First-principles data

formula & space group & case & experiment & method & remark & result \\
\hline
Ag2CdF4 & Cmmm & - & - & r2SCAN shifted to the HSE06 gap & - & calculated onset above band gap 1.30 eV; onset of direct absorption at 10 per μm 4.36 eV; direct absorption at 589 nm 0.00 per μm; efficiency of an ideal solar cell 0.5 μm thick by direct absorption 1.2 % \\
tetragonal Ca2RuRhSi2 & #115 & - & - & r2SCAN meta-GGA & - & mean Bader basin volume (Ca) 15.0 Å³; mean Bader basin volume (Ru) 20.3 Å³; mean Bader basin volume (Rh) 20.0 Å³; mean Bader basin volume (Si) 24.1 Å³ \\
trigonal GaSiSe3 & #162 & - & - & r2SCAN+rVV10 & - & bulk over shear modulus 1.88; longitudinal sound speed 3.60 km/s; transverse sound speed 2.01 km/s; mean sound speed 2.24 km/s; Debye temperature 234 K; minimum lattice thermal conductivity 0.52 W/(m K) \\
orthorhombic PbLa3VO8 & #63 & - & - & r2SCAN meta-GGA & without LO-TO splitting & highest zone-center phonon 856 cm⁻¹ \\
cubic NaNbF6 & #225 & cell parameters taken from InNbF6 & - & GGA-PBEsol & - & lowest optical phonon at the zone centre (negative if imaginary) -41.02 cm⁻¹ \\
BaTiO3 & Amm2 & (100) surface, ending in BaO over TiO2, from the bulk band edges & BaTiO3 (P4mm): surface electron affinity 3.82 eV & r2SCAN meta-GGA & - & surface electron affinity 0.4 eV \\
Na2Ca3B5O8(SO4)2(OH)2Cl & C2/c & - & - & r2SCAN meta-GGA & - & electron mass (along b) 0.56 m_e; electron mass (at 7° from [10−1]) 0.57 m_e; electron mass (at 21° from the normal to the bc plane) 0.59 m_e \\
orthorhombic TiCu6Zn6 & #71 & - & - & r2SCAN meta-GGA & - & states at the Fermi level per eV per atom of its element (Ti 3d) 1.71; states at the Fermi level per eV per atom of its element (Cu 3d) 0.090; states at the Fermi level per eV per atom of its element (Zn 3d) 0.009 \\
Cd3O2Cl2 & P21/c & holes & - & r2SCAN with spin–orbit coupling & - & highest power factor over relaxation time (300 K) 12 ×10¹⁰ W/(m K² s); highest power factor over relaxation time (600 K) 28 ×10¹⁰ W/(m K² s); highest power factor over relaxation time (900 K) 37 ×10¹⁰ W/(m K² s) \\
monoclinic SrMg3SnN4 & #8 & - & - & r2SCAN meta-GGA & - & refractive indices for light polarised (at θ = 68° from z and φ = 180° from x) 2.376; refractive indices for light polarised (along b) 2.377; refractive indices for light polarised (at θ = 22° from z and φ = 0° from x) 2.396 \\
CrxMn1−xAu4 (x = 0.5) & #87 & disordered solid solution & - & r2SCAN meta-GGA & - & volume 17 Å³ per atom \\
Fm-3m Pt(111) on P63/mmc Ti2AlN(0001) & - & - & - & r2SCAN+rVV10 & - & work of separation 6.58 J/m²; shortest distance across 2.40 Å; contact potential 0.888 eV \\
tetragonal Pt2Rh3Al5 & #123 & - & - & GGA-PBEsol & - & lowest optical phonon at the zone centre (negative if imaginary) 59.78 cm⁻¹ \\
tetragonal InCrSbO6 & #102 & - & - & HSE06 hybrid DFT & - & calculated least direct gap 2.11 eV; calculated band gap with spin-orbit coupling 2.11 eV \\
orthorhombic RuVMo2N2 & #38 & - & - & r2SCAN+SOC & - & density of states within about 0.2 eV of the Fermi level 0.855 states/eV per atom \\
triclinic AgMnF6 & #2 & - & - & r2SCAN+U & - & elastic constant (C44) 27.4 GPa; elastic constant (C55) 27.5 GPa; elastic constant (C66) 18.1 GPa; elastic constant (C14) 12.9 GPa; elastic constant (C15) -6.8 GPa; elastic constant (C16) 1.0 GPa \\
tetragonal BaCoRhGe2 & #119 & - & - & r2SCAN meta-GGA & - & formation energy -0.5 eV per atom \\
P63/mmc LiO(10-10) on I4/mmm Ba3In2O6(001) & - & - & - & r2SCAN+rVV10 with HSE06 band edges & - & valence offset (film less substrate) -0.714 eV; conduction offset (film less substrate) 1.53 eV \\
hexagonal CrVS4 & #187 & - & - & HSE06 hybrid DFT & - & calculated band gap 0.5 eV \\
GaAl4Sb5 & Imm2 & - & - & r2SCAN+rVV10 and r2SCAN & - & strongest Raman line 317 cm-1; strongest Raman line percent of area 15; strongest Raman line efficiency 590 ×10⁻⁹ per cm per sr; total Raman efficiency 4000 ×10⁻⁹ per cm per sr; mean electronic permittivity 10.92 \\
tetragonal PtNiSi & #129 & - & PtNiSi (P-62m): band gap 0 eV (metallic, no gap) & WC & - & calculated band gap 0.0 eV \\
orthorhombic SrPdP2O7 & #74 & - & - & r2SCAN with spin–orbit coupling & The undoped crystal's own electrons and holes change the coefficient by 10 μV/K or more up to 10¹⁹ per cm³ at 900 K, and the second set's often at heavier doping and lower temperature too. Those values hang on the gap, and on giving electrons and holes the same relaxation time. r2SCAN usually makes a gap too narrow. HSE06 gives these bands a gap of 2.55 eV & undoped Seebeck coefficient (600 K) 692 μV/K; undoped Seebeck coefficient (900 K) 511 μV/K \\
monoclinic CsRh3S5 & #12 & - & - & r2SCAN meta-GGA & - & r2SCAN gap without the coupling 0.27 eV \\
monoclinic Ba3In3Ga & #12 & - & - & r2SCAN meta-GGA & - & elastic constant (C44) 28.1 GPa; elastic constant (C55) 17.7 GPa; elastic constant (C66) 7.6 GPa; elastic constant (C15) -1.9 GPa; elastic constant (C25) 4.3 GPa; elastic constant (C35) -1.3 GPa \\